{"compound": "petedunnite (ZnCaSi2O6)", "space_group": "#15", "method": "an optimally tuned hybrid with spin-orbit coupling", "calculated electronic band gap [eV]": 7.81}
{"compound": "HfSeS", "space_group": "#10", "method": "r2SCAN+rVV10", "formation energy from the elements [eV per atom]": -1.60}
{"compound": "MoKF4", "space_group": "#43", "method": "HSE", "calculated electronic band gap [eV]": 4.13}
{"compound": "Ru4B5P", "space_group": "#187", "method": "r²SCAN", "ρ [g/cm3]": 8.13, "signed distance to the hull of all other phases (positive above) [meV atom⁻¹]": 127, "cohesive energy per atom [eV per atom]": 6.23, "electronic density of states at the Fermi level N(EF) [per eV per atom]": 0.48}
{"compound": "Ti2LaKO6", "space_group": "#146", "method": "r²SCAN", "ρ [g/cm3]": 5.13, "signed distance to the hull of all other phases (positive above) [meV atom⁻¹]": 43, "cohesive energy per atom [eV per atom]": 6.43}
{"compound": "Rh4P3Te5", "space_group": "#146", "method": "r²SCAN", "ρ [g/cm3]": 8.03, "signed distance to the hull of all other phases (positive above) [meV atom⁻¹]": 78, "cohesive energy per atom [eV per atom]": 4.10, "electronic density of states at the Fermi level N(EF) [per eV per atom]": 0.44}
{"compound": "BaGeF6", "space_group": "#166", "method": "r²SCAN", "volume per atom [Å^3/atom]": 13.8, "experiment": "volume 13.63 Å³/atom (diffraction)"}
{"compound": "Ni4YB", "space_group": "#191", "method": "GGA-PBE", "calculated electronic band gap [eV]": 0.00, "experiment": "band gap 0 eV (a metal, no gap)"}
{"compound": "Hg3SrBa2", "space_group": "#164", "method": "PET-OMAD-S (machine-learned potential)", "formation energy from the elements [eV per atom]": -0.55}
{"compound": "Nb2AsP", "space_group": "#187", "method": "GGA-PBEsol", "θD from the mean sound velocity [K]": 512.0}
{"compound": "Sr3Hg6Cd5Te2", "space_group": "R-3m", "method": "r2SCAN+rVV10", "signed distance to the hull of all other phases (positive above) [meV atom⁻¹]": 43, "cohesive energy per atom [eV per atom]": 1.97}
{"compound": "InBaTl3Te3", "space_group": "#42", "method": "HSE", "calculated lowest direct bandgap [eV]": 0.63}